SnAg2RaS4 [I222] / DFT-r2SCAN / bandgap (r2SCAN, SOC not included): 0.87 eV
Ti6O [P-31m], +1% uniaxial strain along [11-20] / DFT-r2SCAN / lowest zone-center optical phonon frequency (negative if imaginary): 153.6 1/cm
T′-phase lanthanum copper oxide, +2% biaxial strain in the (110) plane / DFT-HSE06 / calculated energy gap: 0.00 eV
tungsten diboride [R-3m] / PET-OMAD-S (machine-learned potential) / bulk modulus B: 299 GPa; vs experiment: WB2 (P63/mmc): bulk modulus = 349 GPa (powder, ultrasonic)